Compound  Space group  Case  Theory  Remark  Result  lab value
Rb2CdZn2O4(110) slab  #12  slab thickness = 13.1 Å  N12-SX  -  surface electron affinity 1.60 eV  -
Ti(CO3)2  P21/c  (011) surface, ending in O (out of CO) over C (out of CO) and O, from the bulk band edges  HSE06 hybrid DFT  -  surface electron affinity 6.26 eV  -
weberite-type La3TaO7  Cmcm  (001) surface, ending in La2O3 over 2 O, from the bulk band edges  r2SCAN meta-GGA  -  surface electron affinity 0.29 eV  -
β-LaSc3(BO3)4(01-12) slab  -  terminated by half a plane of O over ScB, half a plane of O and O, from the bulk band edges  r2SCAN meta-GGA  -  surface electron affinity 1.51 eV  -
Sn2HgS3(110) slab  #139  slab thickness = 11.5 Å  r2SCAN meta-GGA  -  surface electron affinity 3.85 eV  -
Co3Sb4O6F6(10-11) slab  #146  terminated by F (out of OF) over F, from the bulk band edges  HSE06 hybrid DFT  -  surface electron affinity 3.48 eV  -
beta-Mn2V2O7  C2/m  (010) surface, ending in Mn over 2 O, from the bulk band edges  HSE06 hybrid DFT  -  surface electron affinity 4.08 eV  Mn2V2O7 (phase not stated): surface electron affinity = 3.9 eV (intrinsically n-doped film, UPS and optical gap)
Ba4TeSe2S(001) slab  #74  terminated by Ba2TeSe over Ba2SeS, from the bulk band edges  HSE06 hybrid DFT  -  surface electron affinity 2.54 eV  -
Cu2Al2Se3S(110) slab  #5  terminated by S over Al, from the bulk band edges  r2SCAN meta-GGA  -  surface electron affinity 3.80 eV  -
CaO3  -  (010) film, about 9 Å thick, with S for the outermost O  DFT (PBEsol)  -  electron affinity 3.91 eV  -
Ba2CrO5(100) slab  #12  terminated by O over Cr, from the bulk band edges  r2SCAN meta-GGA  -  surface electron affinity 4.43 eV  -
Sr3Lu2O6(103) slab  #139  terminated by Sr over 2 O, from the bulk band edges  HSE06 hybrid DFT  -  surface electron affinity -0.17 eV  -
ZnGaAlTe4(001) slab  #82  terminated by half a plane of Ga over 2 Te, from the bulk band edges  r²SCAN+rVV10  -  surface electron affinity 3.73 eV  -
CuGaSeS(110) slab  #24  terminated by CuGaSe2 over CuGaS2, from the bulk band edges  r2SCAN meta-GGA  -  surface electron affinity 4.26 eV  -
tungstenite (WS2)  #194  free-standing 2D crystal, 2 layers thick  HSE06@PBE  -  surface electron affinity 3.54 eV  WS2 (R3m): surface electron affinity = 3.62 eV (film, 1 layer, inverse photoemission with UPS)
K4ThO4(010) slab  #12  slab thickness = 3.7 Å  HSEsol+SOC  -  surface electron affinity 1.06 eV  -
K2AuSb(310) slab  #63  terminated by half a plane of K over Sb, half a plane of K and 2 Au, from the bulk band edges  HSE06 hybrid DFT  -  surface electron affinity 0.92 eV  -
rh-In2O3(11-20) slab  -  slab thickness = 5.5 Å  r²SCAN+rVV10  -  surface electron affinity 5.47 eV  In2O3 (Ia-3): surface electron affinity = 4.45 eV
LiCaSb  Pnma  (100) surface, ending in Ca over Li, from the bulk band edges  HSE06 hybrid DFT  -  surface electron affinity 0.90 eV  -
Ba2TaN3  C2/c  (001) surface, 6.6 Å film  rev-vdW-DF2  -  surface electron affinity 2.05 eV  -
infinite-layer CaCuO2(001) slab  -  terminated by half a plane of Ca over CuO2, from the bulk band edges  r2SCAN meta-GGA  The ionisation energy lies outside the usual range, so it may be wrong  surface electron affinity 1.07 eV  -
La2MgO4(111) slab  #64  terminated by O over La, La, O and O, from the bulk band edges  r2SCAN meta-GGA  -  surface electron affinity 0.69 eV  -
SnTe5  P2/m  (100) surface, 5.5 Å film  DFT-LDA  -  surface electron affinity 5.69 eV  -
Cu2HfS3(100) slab  #11  slab thickness = 18.1 Å  r²SCAN+D3(BJ)-ATM  -  surface electron affinity 4.35 eV  -